Calculated properties

Crystal  Space group  Case  Functional  Cell volume per atom [Å³/atom]  experiment
Cu₂MgPd₂  #12  -  r²SCAN  14  -
Li2Sr3  P42/mnm  -  r²SCAN  43  volume = 42.21 Å³/atom (293 K, diffraction)
Se₄SnZr  #10  -  vdW-DF-cx  26  -
Nb₇Ta₂  #12  pressure: 6 GPa  PET-OMAD-S (machine-learned potential)  17  -
InAl3P2Sb2  P-4m2  -  AM05  26  -
Al₄Ga₂N₃P₃  #8  (100) in-plane biaxial strain of -2%  PBEsol  15  -
ordered ZnS₀.₂₅Se₀.₇₅  #121  -  HSE06  22  -
Al₆Ga₁₂Zn  #148  -  r²SCAN  18  -
Zr4GaN2S  P-6m2  -  SevenNet-0 (machine-learned potential)  16  -
Ag₇Al  #69  -  MACE-MPA-0 (machine-learned potential)  18  -
ordered BaTe₀.₅Se₁.₅  #71  -  r²SCAN+rVV10  33  -
Bi2O3  P-421c  +0.5% biaxial strain in the (001) plane  r²SCAN  17  unstrained Bi2O3 (P-421c): volume = 16.91 Å³/atom (diffraction)
Mg6PdCu  I4/mmm  -  r²SCAN  19  -
GaNbO₄  #12  (010) in-plane biaxial strain of +4.5%  HSE06  13  unstrained GaNbO4 (C2): volume = 12.59 Å³/atom (diffraction)
Cu5AlO4  Pnna  -  r²SCAN  12  -
AgLaSTe  #166  -  r²SCAN+rVV10  28  -
In₆W₀.₂₅Te₀.₇₅O₁₂  #148  random-alloy phase  r²SCAN  12  -
Sc2Zr3C4  C2/m  -  PBEsol  14  -
Ba8GaSn2  C2/m  -  r²SCAN  46  -
HI₈  #2  -  r²SCAN+rVV10  39  -
As₄Fe₈GaKMn₂  #83  -  r²SCAN  16  -
AgSn₅  #65  -  r²SCAN  26  -
IrTi  #63  -  r²SCAN  15  IrTi (P4/mmm): volume = 15.21 Å³/atom (diffraction)
Au₆LuSb₈Sc₅  #160  -  r²SCAN+rVV10  24  -
NaLi4Sc6Cr3O6(CO3)10  P1  -  r²SCAN  10  -
CuNiTe  #216  (001) in-plane biaxial strain of -1%  r²SCAN  16  -
Ge  -  -  PBEsol  23  volume = 22.63 Å³/atom (diffraction)
Rb2Pt(OH)6  P-3  -  r²SCAN+rVV10  11  -
BaSr11  P4/mmm  -  r²SCAN  58  -
O₂₄P₅W₄  #9  -  r²SCAN+U  14  -
Rh₃Sn₂Sr  #191  -  r²SCAN  20  -
O₅Sc₂Si  #36  -  r²SCAN  11  -